Crystal, Space group, Case, Method, Remark, Result, observed
Li2HfO3, C2/c, -, r2SCAN, -, net moment 0.0 μB/atom, -
FeGa₄N₅, I4̄m2, -, r2SCAN+rVV10, -, largest atomic moment 3.38 μB; magnetisation 0.00 T; lead of parallel spins over the best other order -568 meV per magnetic atom, -
Ca₇Fe₂O₉, P3̄m1, -, r2SCAN+U, -, largest atomic moment 3.55 μB; magnetisation 0.00 T, -
PtCuBi, F4̄3m, -, r2SCAN+rVV10, -, theoretical band gap 0.0 eV, -
Mg₃PdZn₃Al₂, P6̄2m, -, r2SCAN, -, net moment 0.0 μB/atom, -
Th₇As₄O₈, P2/m, -, r2SCAN, -, density 8.76 g/cm³; energy above competing phases 153 meV/atom; cohesive energy 7.06 eV/atom, -
PdHfSe₂S₂, P3̄m1, temperature: 300, "Boltzmann equation in PET-MAD, on a structure that the potential relaxed and DFT didn't", -, "mean lattice thermal conductivity at 300 K by the Boltzmann equation in a learned potential 17.12 W/(m K); lattice thermal conductivity in its best direction at 300 K by the Boltzmann equation in a learned potential 25.44 W/(m K); lattice thermal conductivity in its worst direction at 300 K by the Boltzmann equation in a learned potential 0.49 W/(m K); ratio of the best direction's lattice thermal conductivity to the worst's at 300 K by the Boltzmann equation in a learned potential 51.78; mean lattice thermal conductivity with one isotope of each element at 300 K by the Boltzmann equation in a learned potential 17.85 W/(m K); mean width of the phonons, as a share of their frequency, at 300 K by the Boltzmann equation in a learned potential 1.3 %", -
EuPb2Bi2, P-3m1, -, r2SCAN+rVV10, the magnetic order is undecided, largest atomic moment 6.91 μB; magnetisation 0.45 T; size of the spin polarisation at Fermi level 55 %; lead of parallel spins over the best other order 1 meV per magnetic atom, -
YPd₂O₄, I4₁/a, -, "PBEsol+DMFT at 600 K, paramagnetic", -, "mass enhancement by DMFT 1.2; electronic heat capacity coefficient γ by DMFT, per formula unit 3.1 mJ/(mol K²); largest instantaneous local moment along one axis by DMFT 1.03 μB; paramagnet's largest lasting local moment along one axis by DMFT 0.1 μB; paramagnet's gap by DMFT 0.0 eV", -
CaYAgS₃, P3̄m1, -, r2SCAN, -, energy of formation -1.8 eV/atom, -
cuprite Cu₂O, -, at 20 GPa, PBEsol, -, volume 11 Å³/atom, Cu2O (Pn-3m) at ambient pressure: volume = 12.96 Å³/atom (diffraction)
Sc₅Sn₃, P6₃/mcm, -, PBE, -, volume 24 Å³/atom, volume = 22.85 Å³/atom (diffraction)
HfTi₂VO₈, Pm, +0.8% uniaxial strain along [100], r2SCAN, -, net moment 0.1 μB/atom, -
antiperovskite Sr3NSb, Pm-3m, -, PBEsol, -, shear modulus (Hill average) 41.31 GPa; Young's modulus (Hill average) 97.32 GPa; elastic constant C11 111.2 GPa; elastic constant C12 19.96 GPa; elastic constant C44 38.68 GPa; highest zone-centre vibration of the computed cell 238.7 cm⁻¹, -
LiMgPdGe, F4̄3m, -, r2SCAN, -, width of the clear window above the lowest plasmon 0.30 eV; width of the hyperbolic range of photon energy 0.00 eV; chroma C* 45; lightness L* 48; redness a* 33; yellowness b* -30, -
Re₂P, Pnma, -, r2SCAN, -, volume 14 Å³/atom, volume = 13.62 Å³/atom (diffraction)